Computed values

formula; space group; case; functional; remark; result; observed
cubic Mg2Sn; -; using the Mg2Pb cell parameters; DFT (LDA); -; lowest optical-branch frequency at the BZ center (negative for an imaginary mode) 183.6 1/cm; -
D022 TiAl3; -; at 9 gigapascals; DFT (PBE); -; lowest optical-branch frequency at the BZ center (negative for an imaginary mode) 218.5 1/cm; -
titanium tantalum aluminum carbide TiTa3Al2C2; P3m1; -; DFT (r2SCAN); -; lowest optical-branch frequency at the BZ center (negative for an imaginary mode) 69.91 1/cm; -
delafossite LaCuO2; -; -; DFT (PBEsol); -; "lowest optical-branch frequency at the BZ center (negative for an imaginary mode) 112.8 1/cm; lattice thermal conductivity at room temperature, averaged over x, y and z 14.36 W/m-K; κph(300 K) perpendicular to the c axis 12.78 W/m-K; c-axis component of the lattice thermal conductivity tensor at room temperature 17.52 W/m-K; mean κ_lat of the monoisotopic crystal at room temperature 14.43 W/m-K"; -
PbSnSeTe; R3m; -; PET-OMAD-S (machine-learned potential); -; lowest optical-branch frequency at the BZ center (negative for an imaginary mode) 39.66 1/cm; -
rock-salt CdO; -; +0.75% (111) biaxial strain; SevenNet-0 (machine-learned potential); -; lowest optical-branch frequency at the BZ center (negative for an imaginary mode) 228.0 1/cm; -
NiAs-type SnCu; P6_3/mmc; -; SevenNet-l3i5 (machine-learned potential); -; lowest optical-branch frequency at the BZ center (negative for an imaginary mode) 93.24 1/cm; -
zinc-blende AlAs; -; +1.5% (110) biaxial strain, out-of-plane dimension fixed; CHGNet 0.3.0 (machine-learned potential); -; lowest optical-branch frequency at the BZ center (negative for an imaginary mode) 213.9 1/cm; -
tantalum vanadium carbide TaVC2; P-6m2; -; PET-MAD-S 1.6 (machine-learned potential); -; lowest optical-branch frequency at the BZ center (negative for an imaginary mode) 209.0 1/cm; -
L12 Ni3Si; -; +3.6% (111) biaxial strain, out-of-plane dimension fixed; DFT (PBE); -; lowest optical-branch frequency at the BZ center (negative for an imaginary mode) 157.3 1/cm; -
α-Mg; -; +1% (0001) biaxial strain; DFT (PBE); -; lowest optical-branch frequency at the BZ center (negative for an imaginary mode) 157.6 1/cm; -
titanium zirconium vanadium carbide TiZrVC2; R3m; -; DFT (PBEsol); -; "lowest optical-branch frequency at the BZ center (negative for an imaginary mode) 147.4 1/cm; ρph(300 K) in the ab plane 22.15 uOhm cm; phonon contribution to the c-axis resistivity at room temperature 41.07 uOhm cm; dimensionless electron–phonon coupling λel-ph 0.396; 300 K electron mean free path 5.296 nm"; -
O3-NaRhO2; -; -4.5% (0001) biaxial strain; DFT (PBEsol); -; "lowest optical-branch frequency at the BZ center (negative for an imaginary mode) 186.0 1/cm; lattice thermal conductivity at room temperature, averaged over x, y and z 38.58 W/m-K; κph(300 K) perpendicular to the c axis 53.00 W/m-K; c-axis component of the lattice thermal conductivity tensor at room temperature 9.724 W/m-K; mean κ_lat of the monoisotopic crystal at room temperature 38.61 W/m-K"; -
Ba2LaTaO6; R-3; +4.5% biaxial strain in the (0001) plane, other dimensions held; PET-OMAD-S (machine-learned potential); -; lowest optical-branch frequency at the BZ center (negative for an imaginary mode) 51.95 1/cm; -
Ir-Pt-Ag compound IrPtAg2; P4/mmm; -; DFT (PBEsol); -; lowest optical-branch frequency at the BZ center (negative for an imaginary mode) 59.42 1/cm; -
TiSiN2O; Cc; -; DFT (LDA); -; lowest optical-branch frequency at the BZ center (negative for an imaginary mode) 141.0 1/cm; -
lead magnesium selenide PbMgSe2; R-3m; -; DFT (PBEsol); -; "lowest optical-branch frequency at the BZ center (negative for an imaginary mode) 66.79 1/cm; lattice thermal conductivity at room temperature, averaged over x, y and z 1.601 W/m-K; κph(300 K) perpendicular to the c axis 1.481 W/m-K; c-axis component of the lattice thermal conductivity tensor at room temperature 1.842 W/m-K; mean κ_lat of the monoisotopic crystal at room temperature 1.611 W/m-K"; -
potassium lithium selenide KLiSe; P4/nmm; +1.5% (110) biaxial strain; DFT (PBEsol); -; "lowest optical-branch frequency at the BZ center (negative for an imaginary mode) 89.02 1/cm; lattice thermal conductivity at room temperature, averaged over x, y and z 3.082 W/m-K; κph(300 K) perpendicular to the c axis 3.758 W/m-K; c-axis component of the lattice thermal conductivity tensor at room temperature 1.731 W/m-K; mean κ_lat of the monoisotopic crystal at room temperature 3.235 W/m-K"; -
zinc-blende InP; -; -0.75% (001) biaxial strain; DFT (PBEsol); -; "lowest optical-branch frequency at the BZ center (negative for an imaginary mode) 297.3 1/cm; lattice thermal conductivity at room temperature, averaged over x, y and z 66.76 W/m-K; κph(300 K) perpendicular to the c axis 65.92 W/m-K; c-axis component of the lattice thermal conductivity tensor at room temperature 68.45 W/m-K; mean κ_lat of the monoisotopic crystal at room temperature 67.52 W/m-K"; "unstrained InP (cubic, F-43m): thermal conductivity = 70 W/(m K); unstrained InP (zincblende, F-43m): thermal conductivity = 68 W/(m K) (298 K)"
TiMoRu3Ni3; P4mm; -; MACE-MPA-0 (machine-learned potential); -; lowest optical-branch frequency at the BZ center (negative for an imaginary mode) 109.3 1/cm; -
lead oxide PbO; Pmn2_1; -0.8% (010) biaxial strain; DFT (LDA); doubtful; lowest optical-branch frequency at the BZ center (negative for an imaginary mode) 53.30 1/cm; -
α-GeTe; R3m; -1% biaxial strain in the (0001) plane; DFT (PBEsol); -; lowest optical-branch frequency at the BZ center (negative for an imaginary mode) 89.78 1/cm; -
magnesite (MgCO3); -; -; DFT (PBEsol); -; "lowest optical-branch frequency at the BZ center (negative for an imaginary mode) 213.2 1/cm; lattice thermal conductivity at room temperature, averaged over x, y and z 15.83 W/m-K; κph(300 K) perpendicular to the c axis 15.81 W/m-K; c-axis component of the lattice thermal conductivity tensor at room temperature 15.86 W/m-K; mean κ_lat of the monoisotopic crystal at room temperature 16.16 W/m-K"; thermal conductivity = 7.95 W/(m K) (polycrystal, 99% dense, 308 K, measured on a machined disk), thermal conductivity = 5.83 W/(m K) (magnesite, polycrystal, 298 K), thermal conductivity = 5.82 W/(m K) (magnesite, 298 K, natural)
CsICl2; R-3m; -; MACE-MPA-0 (machine-learned potential); -; lowest optical-branch frequency at the BZ center (negative for an imaginary mode) 31.77 1/cm; -